compound & space group & case & functional & remark & result & experiment \\
\hline
Pt$_3$Rh & P4/mmm, No. 123 & $\mathrm{Pd_{Pt}}$ defect (site 1 of 2), under +2.4% of biaxial strain in the (001) plane, 1 in 24 & r²SCAN & - & substitution energy 0.03 eV & - \\
MgPtRh & Imma, No. 74 & - & r²SCAN & - & number of electrons in occupied 5d states per Pt atom 9.1; E$_F$-referenced center of mass of the occupied Pt 5d partial DOS -3.76 eV; number of electrons in occupied 4d states per Rh atom 8.5; E$_F$-referenced center of mass of the occupied Rh 4d partial DOS -2.52 eV & - \\
Ag2CuAsO4 & P1 & (010) surface, ending in half a plane of Ag over AgO and, on the other side, ending in half a plane of Ag over CuO & r²SCAN & - & mean surface excess energy per unit area 0.51 J m-2; average isotropic surface stress (positive = tensile) -0.8 N/m & - \\
F$_9$HgK$_3$Na$_2$ & P$\bar{3}$m1, No. 164 & - & r²SCAN & - & mean atoms-in-molecules (AIM) basin volume for K 20.8 Å^3; mean atoms-in-molecules (AIM) basin volume for Na 7.4 Å^3; mean atoms-in-molecules (AIM) basin volume for Hg 14.1 Å^3; mean atoms-in-molecules (AIM) basin volume for F 16.8 Å^3 & - \\
MgRhSc$_2$ & Fm$\bar{3}$m, No. 225 & - & r²SCAN & - & volume per atom 18.9 Å³/atom & - \\
P-4m2 InGaSb2(112) [zincblende (110)] on F-43m AlSb(110) & - & - & r2SCAN+rVV10 & - & W$_{sep}$ 1.36 J m-2; shortest film–substrate distance 2.65 Å; potential step due to the interface dipole -0.0437 eV & - \\
Ga$_2$NiPd$_3$ & Ibam, No. 72 & - & r²SCAN & - & mean Bader effective charge Q$_B$ of Ni -0.10 e; mean Bader effective charge Q$_B$ of Pd -0.33 e; mean Bader effective charge Q$_B$ of Ga 0.55 e & - \\
AcTl$_3$ & Pm$\bar{3}$m, No. 221 & - & r²SCAN & - & reflectivity at 450 nm 72 %; reflectivity at 550 nm 73 %; reflectivity at 633 nm 74 %; reflectivity at 650 nm 75 % & - \\
KSnPS4 & P21/c & F on S's site, site 4e at 0.39 0.75 0.85, in the growth that favours it most & r2SCAN with HSE06 band edges & - & formation energy with the Fermi level at midgap 0.78 eV & - \\
BiIn$_8$Sn$_2$ & C2/m, No. 12 & - & r²SCAN & - & Sn-site V$_{zz}$ -6.64 ×10²¹ V/m²; (V$_{xx}$ − V$_{yy}$)/V$_{zz}$ at the Sn site 0.13; Bi-site V$_{zz}$ -29.2 ×10²¹ V/m²; (V$_{xx}$ − V$_{yy}$)/V$_{zz}$ at the Bi site 0.64; magnitude of C$_Q$(Bi) 298 MHz; max. NQR freq. (Bi) 48.0 MHz & - \\
3R delafossite CuO$_2$Y & - & $\mathrm{V_{Cu}}$ defect, in the growth that favours it most & r2SCAN with HSE06 band edges & further charges may be stable & formation energy with the Fermi level at midgap 0.52 eV & - \\
Sr2BN2F & Pnma & holes & HSE06 with spin–orbit coupling & - & peak relaxation-time-normalized power factor at room temperature 5.0 ×10¹⁰ W/(m K² s); peak relaxation-time-normalized power factor at 600 K 11 ×10¹⁰ W/(m K² s); peak relaxation-time-normalized power factor at 900 K 15 ×10¹⁰ W/(m K² s) & - \\
β-divanadium nitride (11$\bar{2}$1) & P$\bar{3}$1m, No. 162 & top layer half a plane of N, then 3 V & r²SCAN & - & mean of the two principal surface stresses (tension positive) 1.2 N/m & - \\
MgSnP2 & I-42d & temperature: 300, bands: hse06, doping: 18 & Boltzmann transport at a constant relaxation time (r2SCAN's bands fitted to HSE06's, with spin-orbit coupling) & - & constant-τ Seebeck coefficient α (p-type, carrier concentration 10¹⁸/cm³, 300 K) 494 μV/K; hole conductivity effective mass at p = 10¹⁸ cm⁻³ and 300 K 0.61 m₀; Fermi surface complexity factor at a hole concentration of 10¹⁸ cm⁻³ and 300 K 2.1; p-type power factor maximised over carrier concentration at room temperature for a 10 fs scattering time 14.4 μW/(cm K²); best-axis power factor S²σ at optimal hole doping at room temperature for a relaxation time of 10 fs 15.0 μW/(cm K²); p-type PF_best/PF_worst at room temperature and the optimal doping for the best axis 1.1 & - \\
F$_3$PbTl & Pm$\bar{3}$m, No. 221 & - & HSE & - & assured hole density-of-states effective mass (HSE06) 0.33 m₀; n-type Fermi surface complexity factor N$_v$*K* from HSE06 2.8; smallest principal electron effective mass (HSE06) 0.92 m₀; effective mass m* of electrons along the axis of largest mass from the HSE06 hybrid functional 0.92 m₀; minimum same-k energy spacing from the lowest conduction band to the next near the conduction band minimum in HSE06 0.41 eV; assured n-type complexity factor calculated with the HSE06 hybrid functional 2.8 & - \\
B1 scandium(III) nitride & - & - & r2SCAN with spin–orbit coupling & The undoped crystal's own electrons and holes change the coefficient by 10 μV/K or more up to 10¹⁹ per cm³ at 600 K and up to 10²⁰ at 900 K, and the second set's often at heavier doping and lower temperature too. Those values, of which some even have their sign reversed, hang on the gap, and on giving electrons and holes the same relaxation time. r2SCAN usually makes a gap too narrow. HSE06 gives these bands a gap of 0.91 eV & intrinsic Seebeck coefficient at room temperature with DOS scattering -277 μV/K; intrinsic Seebeck coefficient at 600 K with DOS scattering -172 μV/K; intrinsic Seebeck coefficient at 900 K with DOS scattering -133 μV/K & - \\
double perovskite Cl$_6$Cs$_2$NaSm & - & - & r2SCAN+rVV10 & - & mean Bader effective charge Q$_B$ of Cs 0.89 e; mean Bader effective charge Q$_B$ of Na 0.88 e; mean Bader effective charge Q$_B$ of Sm 2.12 e; mean Bader effective charge Q$_B$ of Cl -0.80 e & - \\
AgCoO$_4$P & P$\bar{1}$, No. 2 & - & r2SCAN+U & - & vibrational contribution to the free energy at 50 K 76 meV/atom; vibrational contribution to the free energy at 100 K 74 meV/atom; vibrational contribution to the free energy at 200 K 62 meV/atom; vibrational contribution to the free energy at 298 K 43 meV/atom; vibrational contribution to the free energy at 600 K -49 meV/atom; vibrational contribution to the free energy at 1000 K -224 meV/atom & - \\
Au$_4$Fe$_3$ & I4/mmm, No. 139 & - & r²SCAN & - & total spin magnetic moment with spin-orbit coupling 9.15 μB per formula unit & - \\
Cl$_2$Se$_6$Te & C2/c, No. 15 & $\mathrm{N_{Se}}$ defect & r2SCAN+rVV10, against HSE06's band edges & - & donor ionization energy 2.28 eV; acceptor energy level E$_A$ measured from the top of the valence band 1.12 eV; energy separation between the deepest defect level and the nearest band edge 1.12 eV & - \\
CuNb$_2$Ni$_9$ & P4/mmm, No. 123 & vanadium atom occupying a Nb lattice site, 1 in 8 & r2SCAN+rVV10+SOC & doubtful: it includes the strain energy of another functional's geometry & substitution energy 0.25 eV & - \\
PrNdGeI2 & P3m1 & - & r2SCAN+rVV10 shifted to the HSE06 gap & 4f levels left out & computed absorption threshold measured from the band-gap energy 0.27 eV; threshold energy for direct absorption of 10 per micrometer 0.73 eV; linear absorption coefficient (direct transitions, 589 nm) 31 per μm; maximum theoretical PV efficiency for a 0.5-micrometer-thick absorber (direct absorption only) 9.3 % & - \\
MnRhRuZr & F$\bar{4}$3m, No. 216 & - & r²SCAN & - & imaginary dielectric function ε$_2$ (interband only) at 0.5 eV 50; imaginary dielectric function ε$_2$ (interband only) at 0.75 eV 58; imaginary dielectric function ε$_2$ (interband only) at 1 eV 30; imaginary dielectric function ε$_2$ (interband only) at 1.25 eV 35; imaginary dielectric function ε$_2$ (interband only) at 1.5 eV 32; imaginary dielectric function ε$_2$ (interband only) at 2 eV 24 & - \\
As$_2$CoRuSr & I$\bar{4}$m2, No. 119 & - & r²SCAN & - & Sr-4d N(E$_F$) per eV per Sr atom 0.39; Co-3d N(E$_F$) per eV per Co atom 0.51; Ru-4d N(E$_F$) per eV per Ru atom 0.44; As-4s N(E$_F$) per eV per As atom 0.016; As-4p N(E$_F$) per eV per As atom 0.20 & - \\
C$_{10}$H$_9$BrCuNS & P$\bar{1}$, No. 2 & - & r2SCAN+rVV10 & - & Br-site V$_{zz}$ -13.0 ×10²¹ V/m²; (V$_{xx}$ − V$_{yy}$)/V$_{zz}$ at the Br site 0.73; magnitude of C$_Q$(Br) 97.2 MHz; max. NQR freq. (Br) 52.7 MHz & - \\
Ho3ScO6 & R-3 & at 300 K & r²SCAN & - & phonon frequency below which 50% of the heat is carried for a grain size of 100 nm 73 cm^-1; phonon frequency below which 90% of the heat is carried for a grain size of 100 nm 147 cm^-1 & - \\
SrB2Se6 & Cmc21 & - & r²SCAN & - & powder SHG coefficient 5.22 pm/V; maximum SHG coefficient d for parallel pump and harmonic polarizations 8.19 pm/V; Miller δ 0.052 pm/V & - \\
Co2Si(P2O7)2 & C2/c & at 600 K & r2SCAN+U & - & third- to second-order force ratio F$_3$/F$_2$ in percent at classical thermal displacements 18; percentage of the inverse lifetime of heat-carrying phonons due to four-phonon collisions 24; 100 × κ$_C$/(κ$_P$ + κ$_C$) 50 & - \\
Cu$_4$GaInMnZn & P4/mmm, No. 123 & 1 + 1 superlattice & AM05 & - & computed bandgap 0.00 eV & - \\
C$_{16}$H$_{12}$N$_8$Te$_2$ & P$\bar{1}$, No. 2 & - & HSE06+D3 & doubtful & hole conductivity effective mass (directional harmonic mean) 3.959 m₀ & - \\
beta-MgAgSb & P4/nmm & - & HSE & - & minimum optical phonon frequency ω$_{min}$ at the Γ point (imaginary modes negative) 46.23 cm^-1 & - \\
post-aragonite calcium carbonate & - & at 2 GPa & r²SCAN & - & volume per atom 10.3 Å³/atom & CaCO3 (R-3c) at ambient pressure: volume 12.27 Å³/atom (diffraction) \\